Formula; Symmetry; Case; Theory; Mean atomic volume [A^3/atom]; expt.
titanium monoxide; R-3, #148; -; r2SCAN+U; 11.1; TiO (Fm-3m): volume 9.11 Å³/atom (diffraction)
NiPtGe2; P21/m; -; r2SCAN; 14.9; -
D022 TaNi3; -; -; LDA; 11.6; volume 12.26 Å³/atom (diffraction)
Li3WO3F3; R3, #146; -; PET-OMat-S+D3(BJ) (machine-learned potential); 10.4; -
PuIn2; Fd-3m; -; PBEsol; 24.5; -
Eu4CmO(BO3)3; Cm, #8; -; r2SCAN; 14.1; -
Mg2Ag2Zn15; R-3m, #166; -; r2SCAN; 15.5; -
HgMn3Se3Te; P3m1, #156; no spin; r2SCAN+rVV10; 22.0; -